ordered AgGa0.5Al0.5 (space group Pmm2) by r²SCAN (remark: metallic, and in good metals electrons carry most of the heat) => bulk over shear modulus 2.68, longitudinal sound speed 4.26 km/s, transverse sound speed 2.13 km/s, mean sound speed 2.38 km/s, Debye temperature 278 K, minimum lattice thermal conductivity 0.73 W/(m K)
IrY4 (space group I4/m) by r²SCAN => field gradient Vzz (Y) 4.32 ×10²¹ V/m², field gradient's asymmetry (Y) 0.45
MgNbCo2, (110) film, about 9 Å thick, with Ir for the outermost Co by PBEsol => calculated band gap 0.00 eV
NiGeS3 (space group C2/m) by r2SCAN+rVV10 => elastic constant (C46) 3.0 GPa
Zn2Rh4TiGe (space group P4/mmm), -2% biaxial strain in the (001) plane by PBEsol+DMFT => largest lasting moment of a d shell in the paramagnet 0.029 μB, largest instantaneous moment of a d shell 1.539 μB, mass enhancement of the quasiparticles 1.095
Cr/ZnTe(001) by r²SCAN => interface energy 2.08 J/m²
IrNi2Sc5 (space group I4/mcm) by r²SCAN => states at Fermi level with spin-orbit coupling 0.89 per eV per atom, cohesive energy with spin-orbit coupling 5.01 eV/atom
TbKS2 (space group R-3m), at 300 K by r2SCAN+rVV10 => median speed (heat carriers along the best direction) 1.7 km/s, median lifetime (heat carriers along the best direction) 11 ps
SrBa2SO6 (space group Fm-3m), at 1.5 GPa by r²SCAN (remark: without LO-TO splitting) => highest zone-center phonon 756 cm-1
ordered Ga0.1875Al0.8125 (space group Amm2) by r²SCAN => interband ε2 (3 eV) 6.5, interband ε2 (5 eV) 1.3
Fe6PdCuAl8 (space group P4/mmm) by r2SCAN+DMFT at 600 K with a fixed double counting => magnetic ions' share of the states at the poorer edge of the gap by DMFT, taken as 0 if there is no gap or a wide band sets it 0.00 %
V2Ti4O9 (space group Cc) by r2SCAN+U => vibrational free energy (50 K) 69 meV/atom, vibrational free energy (100 K) 68 meV/atom, vibrational free energy (200 K) 62 meV/atom, vibrational free energy (298 K) 49 meV/atom, vibrational free energy (600 K) -28 meV/atom, vibrational free energy (1000 K) -185 meV/atom
TiPtZn2 (space group F-43m) by r²SCAN => unscreened plasma energy of free electrons 2.24 eV, lowest plasmon 14.43 eV, plasmonic quality −ε1/ε2 at 633 nm 0.06, sunlight absorbed by an opaque piece 45 %, daylight through a 10 nm film 26 %, mean interband ε2 from 800 to 2500 nm 23
Mn3Sb(PO4)4 (space group Cm) by r2SCAN+U => magnetic moment 0.00 μB/atom
cubic C(111) on top of Al(111) by r2SCAN+rVV10 (remark: this method missed its lab check) => electronic permittivity of the film along the normal 5.83
Rh3NiAl4 (space group P4/mmm) by r²SCAN => lattice constant a 2.969 Å, lattice constant c 11.67 Å, density 7.672 g/cm³, mean distance to the nearest neighbour 2.547 Å
RuRb2Cl5F (space group I4mm) by r2SCAN+rVV10 shifted to the HSE06 gap => refractive index at long wavelengths 1.85, electronic permittivity 3.41, refractive index at 589 nm 1.92, birefringence at long wavelengths 0.018, birefringence at 589 nm 0.008, onset of direct absorption at 1 per μm 3.28 eV
TaTiNb5Pd (space group Immm), -2.4% uniaxial strain along [100] by r²SCAN => volume 17.3 Å³/atom
SnO2(110) on top of AlO2H(100) by r2SCAN+rVV10 => work of separation 0.93 J/m², shortest distance across 1.49 Å, interface dipole 1.35 eV
Zn8Cu2Pt (space group Imm2) by r²SCAN => plasma frequency 6.45 eV, rms Fermi velocity 9.42 ×10⁵ m/s, resistivity times mean free path 11.8 ×10⁻¹⁶ Ω m², lowest plasma frequency 5.39 eV, highest plasma frequency 7.22 eV, resistivity times mean free path along best axis 9.95 ×10⁻¹⁶ Ω m²
PbZr0.5Ti0.5O3/Ba0.5Sr0.5Zr0.75Sn0.25O3 interface (substrate: Ba0.5Sr0.5Zr0.75Sn0.25O3(001)) by a dielectric-dependent hybrid+SOC (remark: this method failed a lab check: barrier for electrons) => electron barrier from the first layer into the second 1.491 eV
Ga2Se3 (space group I41md) by r2SCAN and r2SCAN+rVV10 => electronic permittivity 5.59, ionic permittivity 2.52, refractive index 2.36, birefringence 0.075, reflectance below the gap 0.164, electronic polarisability 19.8 Å³ per formula unit [measured: Ga2Se3 (F-43m): refractive index 2.7 (Wemple-DiDomenico fit to the index from reflectance below the gap); Ga2Se3 (phase not stated): electronic permittivity 8.9]
ScAuIn (space group P-62m) by r²SCAN => bulk modulus 104 GPa
beta-Ga2O3 (space group C2/m), V_Ga-Al_Ga associate by r²SCAN (remark: Al_Ga–v_Ga can rearrange into a lower defect) => transition level above valence band (0/-1) 0.53 eV
MoCuTeO6 (space group P-421m) by r2SCAN+U+rVV10 => site moments (Cu) 0.76 μB
xenotime YPO4 by PBEsol => shear modulus (Hill average) 63.94 GPa, Young's modulus (Hill average) 167.5 GPa, elastic constant C11 271.3 GPa, elastic constant C12 31.28 GPa, elastic constant C13 97.68 GPa, elastic constant C33 364.2 GPa
Fe2RhPd (space group P4/mmm) by r²SCAN => reflectance (450 nm) 60 %, reflectance (550 nm) 60 %, reflectance (633 nm) 57 %, reflectance (650 nm) 57 %
Ag5BiF8 (space group C2/m) by PBEsol => lowest optical phonon at the zone centre (negative if imaginary) -31.52 cm⁻¹, mean electronic relative permittivity 3.851, long-wavelength refractive index (mean over directions) 1.962
RhLiNa2Cl6 (space group R3) by r²SCAN => electron mass (in the ab plane) 13 m_e, electron mass (along c) 11 m_e
ZnAu2F8 (space group P21/c), Au on Zn's site by r2SCAN with HSE06 band edges => emission width at 300 K (electron capture at charge +1) 0.48 eV
Ce3Nd4PmN8 (space group R-3m) by r²SCAN => mean Bader basin volume (Ce) 17.8 Å³, mean Bader basin volume (Nd) 17.9 Å³, mean Bader basin volume (Pm) 17.0 Å³, mean Bader basin volume (N) 15.6 Å³
UPtCsTe3 (space group Cmcm) by HSE06 => calculated band gap 0.00 eV